DFT results

r2SCAN+rVV10 predicts that MnK₂Te₂ in Ibam, No. 72 has a mean atomic volume of 35.5 Å³/atom. Measurements on MnK2Te2 (Ibam) find a volume of 36.25 Å³/atom (diffraction).
r2SCAN+rVV10 and r2SCAN predicts that MgCdTe2 in I-42d has a maximum e_33 over all directions of 0.14 C m⁻², a piezoelectric coefficient d_33 maximized over crystal orientation of 3.7 pC/N, a largest piezoelectric shear constant d of 6.6 pC/N, an absolute value of the hydrostatic piezoelectric charge coefficient of 0.0 pC/N, a maximum longitudinal piezoelectric voltage coefficient of 47.9 mV m/N and a largest electromechanical coupling k_t² of 0.4 %.
r2SCAN+rVV10 gives SbAsS₃ in Pnma, No. 62 a principal component of the electric field gradient at the antimony site of -18.6 ×10²¹ V/m², a η_Q(Sb) of 0.48, a Sb NQCC (absolute value) of 245 MHz, a highest ν_NQR(Sb) of 70.5 MHz, a principal component of the electric field gradient at the arsenic site of -13.7 ×10²¹ V/m² and a η_Q(As) of 0.01.
r2SCAN+rVV10 predicts that Ga2SnI6 in R3 has a splitting of the top two valence bands of 0.87 eV.